{"formula": "IrCuGa4", "sg": "I422", "xc": "MS-PBEl", "mean atomic volume [Å^3/atom]": 15.3}
{"formula": "KNaEuNbO5", "sg": "P4/nmm", "xc": "r²SCAN", "mean atomic volume [Å^3/atom]": 14.7}
{"formula": "MnPdTe4", "sg": "C2/m", "xc": "r²SCAN+rVV10", "mean atomic volume [Å^3/atom]": 25.4}
{"formula": "RbCdCl2Br", "sg": "P4/mmm", "case": "-1% uniaxial strain along [001]", "xc": "PBEsol", "mean atomic volume [Å^3/atom]": 28.9}
{"formula": "Ti5TaSn2", "sg": "P-4m2", "xc": "r²SCAN", "mean atomic volume [Å^3/atom]": 18.2}
{"formula": "ordered Mg0.25Zn0.75Se", "sg": "I-42m", "xc": "r²SCANh", "mean atomic volume [Å^3/atom]": 23.6}
{"formula": "ordered InAs1.5P1.5", "sg": "R3m", "xc": "r²SCAN+rVV10", "mean atomic volume [Å^3/atom]": 21.5}
{"formula": "β-calcium nitride", "xc": "r²SCAN", "mean atomic volume [Å^3/atom]": 18.1}
{"formula": "Ca2BiSbO6", "sg": "R3", "xc": "r²SCAN", "mean atomic volume [Å^3/atom]": 14.2}
{"formula": "Ba2SiGeO6", "sg": "P21", "xc": "PBEsol", "mean atomic volume [Å^3/atom]": 16.3}
{"formula": "CsCaWReO8", "sg": "P3m1", "xc": "r²SCAN", "mean atomic volume [Å^3/atom]": 21.7}
{"formula": "MgPd5P", "sg": "P4/mmm", "xc": "r²SCAN", "mean atomic volume [Å^3/atom]": 15.1}
{"formula": "Mn2MoF7", "sg": "P21", "xc": "r²SCAN+U", "mean atomic volume [Å^3/atom]": 14.1}
{"formula": "CuCd2GaTe4", "sg": "I-4", "xc": "OFR2", "mean atomic volume [Å^3/atom]": 30.2}
{"formula": "IrSb3", "sg": "Im-3", "experiment": "volume 24.73 Å³/atom (diffraction)", "xc": "vdW-DF-cx", "mean atomic volume [Å^3/atom]": 25.1}
{"formula": "AlCu", "sg": "Cm", "experiment": "AlCu (C2/m): volume 14.03 Å³/atom (diffraction)", "xc": "r²SCAN", "mean atomic volume [Å^3/atom]": 13.1}
{"formula": "AgZn2InO4", "sg": "I-42m", "xc": "PET-MAD-S 1.6 (machine-learned potential)", "mean atomic volume [Å^3/atom]": 13.7}
{"formula": "ZrIrSn", "sg": "F-43m", "experiment": "ZrIrSn (P-62m): volume 18.88 Å³/atom (diffraction)", "xc": "r²SCAN", "mean atomic volume [Å^3/atom]": 21.5}
{"formula": "BeZn4S4Se", "sg": "R3m", "xc": "PET-OMAD-S+D3(BJ) (machine-learned potential)", "mean atomic volume [Å^3/atom]": 18.3}
{"formula": "VCoRuSn", "sg": "F-43m", "xc": "r²SCAN", "mean atomic volume [Å^3/atom]": 14.3}
{"formula": "Lu5N3O3", "sg": "Pmm2", "xc": "SevenNet-l3i5 (machine-learned potential)", "mean atomic volume [Å^3/atom]": 18.7}
{"formula": "21R-SiC", "sg": "R3m", "case": "at 2 GPa", "experiment": "SiC (P3m1) at ambient pressure: volume 10.33 Å³/atom (diffraction)", "xc": "GFN1-xTB (tight binding)", "mean atomic volume [Å^3/atom]": 11.2}
{"formula": "Th2Zn17-type Sm2Zn17", "experiment": "volume 16.31 Å³/atom (diffraction)", "xc": "r²SCAN", "mean atomic volume [Å^3/atom]": 15.7}
{"formula": "Bi2MgSnO6", "sg": "R3", "xc": "r²SCAN+rVV10", "mean atomic volume [Å^3/atom]": 13.1}